First-principles data

Within MACE-MPA-0+D3(BJ) (machine-learned potential), monoclinic Mo3S3Se2Te [Cm] is found to have a K_0 of 54 GPa.
Within r2SCAN+rVV10, triclinic SrC4O4·3H2O [P-1] is found to have a K_0 of 44 GPa.
CsMgAlF6 [Imma] was studied in DFT (r2SCAN), where its K_0 equals 68 GPa.
Within r2SCAN+rVV10, cubic Hf3N4 [I-43d] is found to have a K_0 of 234 GPa. As measured, it has a bulk modulus of 227 GPa (powder, compression measurements).
Within PET-MAD-S 1.6 (machine-learned potential), monoclinic Mg2Zn2STe2Se [Pm] is found to have a K_0 of 48 GPa.
tetragonal Ba2MgAg4Ge3 [P-4m2] was studied in DFT (r2SCAN), where its K_0 equals 56 GPa.
Within DFT (r2SCAN), orthorhombic Rb2PaTaO6 [Imma] is found to have a K_0 of 112 GPa.
Within r2SCAN+U, rhombohedral Fe(H2PO4)3 [R-3c] is found to have a K_0 of 40 GPa.
Within DFT (r2SCAN), tetragonal Pt5BeSi2 [P4/nmm] is found to have a K_0 of 225 GPa.
Cu2F5 [C2/c] was studied in DFT (r2SCAN), where its K_0 equals 70 GPa.
Within DFT (PBEsol), trigonal RhCuAl4 [P3m1] is found to have a K_0 of 111 GPa.
rhombohedral Zr2PSe2 [R-3m] was studied in r2SCAN+rVV10, where its K_0 equals 50 GPa.
Within r2SCAN+U, monoclinic Zn2Cr2O7 [C2/c] is found to have a K_0 of 56 GPa.
tetragonal Ba2Pd4AuGa3 [P-4m2] was studied in DFT (r2SCAN), where its K_0 equals 80 GPa.
Within DFT (r2SCAN), α-Li3AlF6 is found to have a K_0 of 67 GPa.
SrZnBiH [P3m1] was studied in DFT (r2SCAN), where its K_0 equals 43 GPa.